Simulation summary

crystal, space group, system, method, remark, volume [Å³ per atom], experiment
Lu2Bi4O9, C2/m, -, GGA-PBEsol, -, 15.0, -
Mn2TeI8, C2/m, -, r²SCAN+U+rVV10, -, 40.5, -
Rb2HgI2F2, I4/mmm, -, r²SCAN+rVV10, -, 28.8, -
face-centered cubic krypton, -, -, r²SCAN+rVV10, -, 43.4, -
KAgCu2Cl4, I222, -, r²SCAN+rVV10, -, 23.3, -
HfVAl, Amm2, -, r²SCAN, -, 17.1, -
Ir2Co2PbGeO12, P31m, -, GGA-PBEsol, doubtful, 10.5, -
Nb3Cr2In, P-1, -, r²SCAN, -, 17.0, -
body-centered cubic vanadium metal, -, input structure in space group R-3m, r²SCAN, -, 13.3, volume 13.72 Å³/atom (diffraction)
full-Heusler Ru2TiSi, -, -, HSEsol, -, 12.8, -
Ti2AlSn, I-4m2, -, r²SCAN, -, 17.7, -
Na2Ca3Br6Cl2, R-3m, -, r²SCAN+rVV10, -, 31.6, -
KNaCa2F2Br4, Amm2, -, SevenNet-0 (machine-learned potential), -, 28.5, -
Lu2NiSn6, Cmmm, -, r²SCAN, -, 23.3, volume 23.24 Å³/atom (diffraction)
In3AlAs4, Amm2, -, HISS, -, 26.5, -
Ca5AlTi3NbSi5O25, P-1, -, r²SCAN, -, 11.5, -
CaIr4In2Ge4, I-42m, -, r²SCAN, -, 19.0, -
TlTi2Cl6, C2/m, -, r²SCAN+U+rVV10, -, 27.7, -
Zr3Nb2N5, C2/m, -, GGA-PBEsol, -, 11.3, -
PtZrSe3Te, P3m1, -, vdW-DF3-opt2, -, 24.0, -
Ag3UI2F6, C2/m, -, r²SCAN+U, -, 22.3, -
TiAgSi2, P4/nmm, -, OFR2, -, 15.1, -
NaLiY2S4, Imma, -, r²SCAN, -, 21.6, -
CdInSiF6, C2, -, r²SCAN, -, 14.1, -